Reported measurements

By experiment, one obtains for NaMgF3 (Pnma, 20 atoms per cell, diffraction) a conventional cell volume of 226 Å³.

By experiment, one obtains for AlHO2 (Pmn21, Z = 2, diffraction) a conventional cell volume of 56 Å³.

Measurements on FeSe (NiAs type, P63/mmc, Z = 2, 298 K) yield a conventional cell volume of 67 Å³.

Measurements on Fe3Mo3C (E9_3, Fd-3m, Z = 16) yield a conventional cell volume of 1370 Å³.

By experiment, one obtains for TaH18C3N9O8 (Pc, 78 atoms per cell, 293 K, diffraction) a conventional cell volume of 765 Å³.

Measurements on GaN (P63mc, Z = 2, 300 K) yield a conventional cell volume of 46 Å³.

Measurements on TlClO3 (R3m, R3m, hexagonal axes, Z = 3) yield a conventional cell volume of 260 Å³.

By experiment, one obtains for MgZn2 (η (hexagonal), P63/mmc, Z = 4, precipitate in Al alloy matrix) a conventional cell volume of 198 Å³.

Measurements on Cs3MnBr5 (I4/mcm, 36 atoms per cell, diffraction) yield a conventional cell volume of 1430 Å³.

By experiment, one obtains for CaSO4 (P6222, Z = 3, diffraction) a conventional cell volume of 265 Å³.

By experiment, one obtains for ZnGa2Se4 (I-4, Z = 2) a conventional cell volume of 328 Å³.

By experiment, one obtains for K (Im-3m, 2 atoms per cell, 66 K, diffraction) a conventional cell volume of 144 Å³.

Measurements on Li2SnTeO6 (Pnn2, Z = 2, diffraction) yield a conventional cell volume of 218 Å³.

By experiment, one obtains for BaPuO3 (Pnma, Z = 4, diffraction) a conventional cell volume of 337 Å³.

By experiment, one obtains for SrCo2P2 (I4/mmm, Z = 2, diffraction) a conventional cell volume of 167 Å³.

Measurements on CaNb2O6 (Pbcn, 36 atoms per cell, powder, X-ray diffraction) yield a conventional cell volume of 450 Å³.

Measurements on PrAlSi2 (P-3m1, Z = 2, X-ray powder diffraction) yield a conventional cell volume of 167 Å³.

Measurements on C9H6N2OS2 (P-1, 40 atoms per cell, 293 K, diffraction) yield a conventional cell volume of 472 Å³.

By experiment, one obtains for Tl2B4O7 (P-1, Z = 6, diffraction) a conventional cell volume of 1040 Å³.

By experiment, one obtains for Ba3AlS4Br (Pnma, Z = 4, 296 K, diffraction) a conventional cell volume of 1000 Å³.

By experiment, one obtains for Pr2Co3Ge5 (orthorhombic U2Co3Si5 type, Ibam, Z = 4, powder X-ray diffraction) a conventional cell volume of 686 Å³.

By experiment, one obtains for Cs2(AuCl2)(AuCl4) (tetragonal distorted perovskite, I4/mmm, Z = 2, powder X-ray diffraction) a conventional cell volume of 611 Å³.

By experiment, one obtains for TiCo2Si (Fm-3m, Z = 4, polycrystal, 295 K, X-ray diffraction) a conventional cell volume of 190 Å³.

Measurements on Fe3CSn (fcc ordered ternary carbide, Pm-3m, Z = 1, X-ray diffraction) yield a conventional cell volume of 57 Å³.

By experiment, one obtains for PbAlBO4 (Pnma, 28 atoms per cell, 295 K, powder neutron diffraction) a conventional cell volume of 317 Å³.

By experiment, one obtains for PbPd3 (ordered Cu3Au type, Pm-3m, Z = 1) a conventional cell volume of 65 Å³.

Measurements on C6H7O2N3 (P212121, Z = 4, 100 K, diffraction) yield a conventional cell volume of 642 Å³.

Measurements on K2Zn6O7 (P42nm, 30 atoms per cell, diffraction) yield a conventional cell volume of 396 Å³.

By experiment, one obtains for BiAsO4 (tetrarooseveltite, scheelite type, I41/a, Z = 4) a conventional cell volume of 302 Å³.

Measurements on CuH3C4IBrN2 (Cmce, 192 atoms per cell, 296 K, diffraction) yield a conventional cell volume of 3090 Å³.

By experiment, one obtains for CuAlCr4S8 (cubic breathing pyrochlore (A-site ordered spinel), F-43m, 56 atoms per cell, 25 K, powder XRD) a conventional cell volume of 971 Å³.

By experiment, one obtains for KNaO (P4/nmm, Z = 2, powder and single-crystal diffraction) a conventional cell volume of 100 Å³.